Simulation summary

Compound  Space group  lab value  Method  Remark  Result
SrAg₆In₂  #123  -  r²SCAN  -  B0 63 GPa
cubic Gd₂O₃  -  highest zone-centre phonon 569 cm⁻¹ (powder, Raman)  r²SCAN  without LO-TO splitting  top zone-centre optical mode 567 cm-1